Computed values

crystal  space group  system  functional  remark  result  observed
Cd₇MgTe₈  F4̄3m  Te_{Cd}, 4b site (0.5, 0.5, 0.5)  r2SCAN+rVV10 with HSE06 band edges  -  ZPL energy for electron capture by the +1 charge state 1.15 eV; reorganisation energy λ for electron capture by a centre of charge +1 0.36 eV; mean phonon energy ħω for electron capture at q = +1 14 meV; Huang–Rhys factor (lower bound) for electron capture in the +1 charge state 25.5; classical ΔEb for nonradiative electron capture at charge +1 0.45 eV; PL peak position for radiative electron capture by the +1 charge state 0.80 eV  -
α-quartz SiO₂  P3₂21  nearest-neighbor Naᵢ–Ga_{Si} pair  r2SCAN  the host may rearrange around Ga_Si–Na_i(-2); Ga_Si–Na_i(-2) may not be converged; some electrons of Ga_Si–Na_i(-2) may be the host's own  metastable double acceptor level (-/2-) above Ev 3.50 eV  -
Hf₂AgTeO₈  Cmmm  T = 300 K  r2SCAN  -  frequency below which phonons contribute 50% of κL in 100 nm grains 99 cm⁻¹; frequency below which phonons contribute 90% of κL in 100 nm grains 263 cm⁻¹  -
X1-Nd₂SiO₅  -  -  r2SCAN  -  electron density-of-states effective mass 1.3 mₑ; 300 K effective density of conduction-band states NC 3.8e+19 cm^-3; energy of the next conduction band above the lowest one 0.09 eV; mh* 4.5 mₑ; valence-band density-of-states effective mass 3.8 mₑ; effective DOS Nv (T = 300 K) 1.9e+20 cm^-3  -
RbHg2F5  Immm  neutral Rb vacancy, 32-atom cell, from the pure elements  PET-OMat-S (machine-learned potential)  -  E_form 5.23 eV  -
film of trigonal Te (101̄0) on trigonal SrMg₂As₂ (101̄1)  -  -  r2SCAN+rVV10  -  W_sep 0.486 J m-2; shortest interatomic distance across the interface 2.68 angstrom; interfacial dipole energy 0.896 eV  -
GaIr₂Sc  Fm3̄m  -  HSE06  -  softest optical mode frequency at q = 0 (negative if unstable) 162.8 cm⁻¹  -
LiGaS2  I-42d  -  DD-RSH-CAM with spin-orbit coupling  -  calculated VBM–CBM gap 5.07 eV  LiGaS2 (orthorhombic Pna21): band gap = 4.15 eV (single crystal, optical absorption)
AlZnPtSc  F4̄3m  -  r2SCAN  -  g(EF) 0.39 per eV per atom  -
Ga₂InMg₈  P1̄  -  r2SCAN  -  shortest Mg–Mg distance 2.99 angstrom; first-neighbor distance r(Mg–Ga) 3.01 angstrom; first-neighbor distance r(Mg–In) 3.05 angstrom  -
double perovskite RuNiLa₂O₆  -  -  r2SCAN+U  -  formation energy -2.60 eV atom⁻¹  -
HoTbPm₂N₄  P2/m  -  r2SCAN  -  hole effective mass along [010] 0.46 mₑ; hole effective mass at 3° from the a axis 0.48 mₑ; hole effective mass at 3° from the c* axis 0.50 mₑ  -
TaBe₃N₃  P6̄m2  Vac_{N}⁰, in the nitrogen-rich limit  r2SCAN  -  E_form 4.39 eV  -
tetragonal GeO₂  -  -  r2SCAN+D3(BJ)  -  softest optical mode frequency at q = 0 (negative if unstable) 164.3 cm⁻¹; one-third of the trace of the high-frequency dielectric tensor 3.984; n∞ (orientational average) 1.996; Δn (ne − no) 0.081  electronic permittivity = 4.4 (along c), refractive index = 2.05 (tetragonal, rutile); GeO2 (hexagonal, P3121): size of the birefringence = 0.04
KHg(CN)2I  Cmcm  -  HSE06  -  calculated direct gap Eg^dir 3.68 eV; calculated Eg (with SOC) 3.23 eV; calculated SOC-corrected minimum direct gap 3.37 eV  -
InTe3  Cmcm  -  rev-vdW-DF2  -  density 6.578 g/cm³; ⟨dNN⟩ 3.057 angstrom; unit-cell parameter a 4.250 angstrom; cell length b 28.20 angstrom; cell parameter along the c axis 4.192 angstrom; avg. NN distance at the In site (9 neighbors) 3.442 angstrom  -